In the lab, CdS (F-43m) shows a highest zone-centre phonon of 246 cm⁻¹ (film, 4.1 nm, 100 K, in situ resonant Raman). Calculations on zinc blende CdS [F-43m] with DFT-PBEsol (remark: without LO-TO splitting) yield a highest phonon wavenumber at q = 0 (without LO–TO splitting) of 233 cm-1.

Calculations on Sr3CaO4 [Pm-3m] with DFT-r2SCAN (remark: without LO-TO splitting) yield a highest phonon wavenumber at q = 0 (without LO–TO splitting) of 348 cm-1.